Measured properties

WC1.007 (P-6m2, 293 K) by measurement -> resistivity 17.8 μΩ cm